Simulation summary

Within revPBE, orthorhombic SiSe2 in Ibam (remark: it relaxed far from the starting structure) is found to have a formation energy of -0.49 eV per atom. In experiments on it, the formation enthalpy is -180 kJ/mol (298 K, thermochemical tables). Within LAK, AlRh2Hf in #225 is found to have a formation energy of -1.06 eV per atom. Within r²SCAN, a random solid solution of Fe0.25Mn0.75Si in #198 is found to have a formation energy of -0.31 eV per atom. Within HSE06, Mg7PtV8O16 in P-1 is found to have a formation energy of -2.43 eV per atom. Al2GaSb3 in #31 was studied in PET-OMat-S (machine-learned potential), where its formation energy equals -0.14 eV per atom. ordered Cs0.5Rb0.5VO3 in #15 was studied in r²SCAN, where its formation energy equals -2.53 eV per atom. RbCmSe2 in #166 was studied in r2SCAN+rVV10, where its formation energy equals -1.93 eV per atom. Mn3AsPo2 in I4/mmm was studied in r2SCAN+rVV10, where its formation energy equals -0.31 eV per atom. Within vdW-DF2, 2H beta-CuCNS is found to have a formation energy of -0.05 eV per atom. Within vdW-DF-C09, PdBaGe3 in #107 is found to have a formation energy of -0.67 eV per atom. ordered In0.8Ga0.2As0.2P0.8 in #160 was studied in PET-OMat-S (machine-learned potential), where its formation energy equals -0.24 eV per atom. Within HSE06, CuGePS in #160 is found to have a formation energy of -0.30 eV per atom.